Computed values

Q: What does SCAN give for HfRuSn (#216)?
A: The density of electronic states g(E) within roughly 0.2 eV on either side of the Fermi level is 1.322 states/eV per atom and the average Fermi velocity is 3.166 10⁵ m/s.

Task: estimate the HSE result for Al on Ti's site in Sr2Ti3O8 (C2/m) (site 2a at 0 0 0).
Answer: charge-state transition level (+/-) referenced to the VBM 1.30 eV and charge-state transition level (+/-) under the CBM 3.20 eV

Task: estimate the r²SCAN result for TlTiVO6 (P42nm).
Answer: electron mass m* in the basal (ab) plane 1.9 m_e and electron mass parallel to the c-axis 1.1 m_e

Task: estimate the HSE result for lithium peroxide (#187) (at 4 GPa).
Answer: computed minimum direct band gap 4.398 eV
Experimentally, LiO (P63/mmc) at ambient pressure has an optical gap of 3.0 eV (powder, 295 K, UV/Vis diffuse reflectance).

Q: What does r²SCAN give for TiV6Mo2 (C2/m)?
A: The stiffness matrix element C11 is 252 GPa, the stiffness matrix element C12 is 97.5 GPa, the stiffness matrix element C13 is 119 GPa, the stiffness matrix element C22 is 275 GPa, the stiffness matrix element C23 is 105 GPa and the stiffness matrix element C33 is 253 GPa.

Q: What does r2SCAN with HSE06 band edges give for carbon incorporated on the oxygen sublattice (CO) in cuprite (cuprous oxide) (growth conditions most conducive to defect formation)?
A: The formation energy at the VBM for charge state -2 is 7.66 eV.

Task: estimate the r2SCAN with spin–orbit coupling result for Bi4TeS5 (C2/m) (remark: The undoped crystal's own electrons and holes change the coefficient by 10 μV/K or more up to 10¹⁸ per cm³ at 300 K, up to 10²⁰ at 600 K and up to 10²⁰ at 900 K, and the second set's often at heavier doping and lower temperature too. Those values, of which some even have their sign reversed, hang on the gap, and on giving electrons and holes the same relaxation time. r2SCAN usually makes a gap too narrow. HSE06 gives these bands a gap of 0.33 eV).
Answer: Seebeck coefficient α without doping (third most conductive axis, T = 600 K) 340 μV K⁻¹ and Seebeck coefficient α without doping (third most conductive axis, T = 900 K) 289 μV K⁻¹

Task: estimate the r2SCAN+U+rVV10 result for Br6LiRbW (#15).
Answer: electron m* (∥ a) 2.0 m_e and conduction-band effective mass along b 3.9 m_e

Task: estimate the HISS result for rhombohedral LaFeO3 (R-3c) (at 2.5 GPa).
Answer: highest spin moment of any atom 4.244 Bohr magnetons
In the lab, LaFeO3 (Pnma) at ambient pressure shows an ordered moment of 4.4 μB (for Fe, 110 K, neutron powder diffraction).

Q: What does r2SCAN with spin–orbit coupling give for potassium dihydrogen phosphate (#14)?
A: The spin-orbit-induced spin splitting in the valence band is 0.00 meV, the valence-band spin-splitting constant is 0.00 eV Å, the CB spin splitting is 0.00 meV and the spin-splitting coefficient α_CB is 0.00 eV Å.

Task: estimate the GGA-PBEsol result for As2Ni2Sr (#139).
Answer: minimum optical phonon frequency at q = 0 -23 cm^-1 and maximum zone-center phonon frequency without the nonanalytic correction 238 cm^-1

Q: What does r2SCAN+rVV10 give for In2SbAs (P-4m2)?
A: The average on-site force constant of In is 118 N/m, the average on-site force constant of Sb is 142 N/m and the average on-site force constant of As is 135 N/m.

Task: estimate the r²SCAN result for As substituting for O (site 5 of 5) in BaIrO3 (C2/c) (1 in 18).
Answer: average distance from the impurity site to the 2 nearest atoms 2.353 Å and lattice volume change on a per-atom basis 3.952 %

Q: What does r²SCAN give for Al2SeTe2 (#44)?
A: The mass per unit volume is 4.21 g cm⁻³, the decomposition energy ΔE_d (compound minus competing phases) is 28 meV/atom and the cohesive energy is 3.54 eV per atom.

Q: What does r2SCAN+rVV10 give for HfMoO8Ta2 (#10) (SL with (m, n) = (1, 1)) (remark: doubtful: it includes the strain energy of another functional's geometry)?
A: The E_f is -2.75 eV per atom.

Q: What does r2SCAN+rVV10 give for B-V2O5 (C2/c) (temperature: 300)?
A: The lattice contribution to the c-axis thermal conductivity at room temperature from Boltzmann transport theory at the r2SCAN level is 7.06 W/m·K.
Experiment gives V2O5 (Pmmn) a thermal conductivity of 4.4 W/(m K) (298 K).

Task: estimate the HSE result for AsIn4P3 (#221).
Answer: atomic volume 21.2 Å³ per atom

Task: estimate the r2SCAN+rVV10 result for C15H13ClO4 (#2).
Answer: energy above hull (E_hull) 211 meV/atom, cohesive energy 5.08 eV per atom and mass per unit volume 1.56 g cm⁻³

Q: What does r²SCAN give for F8K2NaSn (#10)?
A: The energy above hull (E_hull) is 63 meV/atom, the cohesive energy is 3.77 eV per atom, the mass per unit volume is 3.03 g cm⁻³ and the formation energy with SOC is -2.679 eV per atom.

Task: estimate the r²SCAN result for Ca2In5Sn (#55).
Answer: electric field gradient V_zz at Ca 0.27 ×10²¹ V/m², EFG asymmetry parameter η at the Ca site 0.10, unsigned quadrupole coupling constant (QCC) of Ca 0.271 MHz, highest ν_NQR(Ca) 0.058 MHz, electric field gradient V_zz at Sn 16.9 ×10²¹ V/m² and EFG asymmetry parameter η at the Sn site 0.12

Task: estimate the r2SCAN+D4 result for C15 TaCo2 (Fd-3m).
Answer: spin magnetic moment of Co 1.51 Bohr magnetons

Q: What does r²SCAN give for Ca2GaNbO6 (#12)?
A: The ω_LO,max is 788 cm^-1.

Q: What does r²SCAN give for Co3Ge4Rh8 (#123)?
A: The atomic volume is 13.6 Å³ per atom.

Q: What does r2SCAN+U give for FO2W (#15) (600 K)?
A: The a-axis κ_ph within one 100 nm crystallite is 4.8 W/m·K, the lattice contribution to the thermal conductivity along b within one grain of size 100 nm is 5.8 W/m·K and the phonon thermal conductivity in the c direction inside one 100 nm grain is 5.8 W/m·K.

Task: estimate the r2SCAN+rVV10 with HSE06 band edges result for orthorhombic Bi2TeO6 (010) with a cubic GaP (100) overlayer.
Answer: valence band offset of the film with respect to the substrate 2.29 eV and conduction band offset of the film with respect to the substrate 1.53 eV

Q: What does r2SCAN+U give for CaO5V2 (#59)?
A: The stiffness matrix element C11 is 181 GPa, the stiffness matrix element C12 is 95.1 GPa, the stiffness matrix element C13 is 52.6 GPa, the stiffness matrix element C22 is 180 GPa, the stiffness matrix element C23 is 35.9 GPa and the stiffness matrix element C33 is 82.3 GPa.

Task: estimate the r2SCAN+SOC result for PdSnTe4 (#12) (lattice parameters set to PdSnSe4 values).
Answer: density of electronic states g(E) within roughly 0.2 eV on either side of the Fermi level 0.474 states/eV per atom

Q: What does r2SCAN with HSE06 band edges give for the amorphous ZrO2/Ba3Mo interface (remark: a learned potential made the glass; doubtful)?
A: The Schottky barrier to the valence band is 4.354 eV.

Q: What does r²SCAN give for the (20-1) surface of Ba2GaSn3 (Cm) (ending in Sn over Ba and Ga and, on the other side, ending in Sn over Ba and Sn)?
A: The average surface energy is 0.45 J m-2 and the average isotropic surface stress (positive = tensile) is 0.9 N/m.

Task: estimate the r2SCAN with HSE06 band edges result for potassium incorporated on the cesium sublattice (KCs) in cesium nitrite (#152).
Answer: ZPL position for electron capture by a center of charge +1 2.84 eV, Franck–Condon relaxation energy on electron trapping by the +1 charge state 1.55 eV, average phonon energy for electron capture in charge state +1 117 meV, E_em (radiative e⁻ capture, initial charge +1) 1.29 eV and emission linewidth at room temperature for electron capture by the +1 charge state 1.02 eV

Task: estimate the PET-OMat-S (machine-learned potential) result for AlInSSe5Zn3 (#146).
Answer: E_f -0.71 eV per atom

Task: estimate the optPBE-vdW result for a sheet of BBe2H3O5 (#1) (1L) (remark: doubtful).
Answer: conduction band minimum below the vacuum level 1.69 eV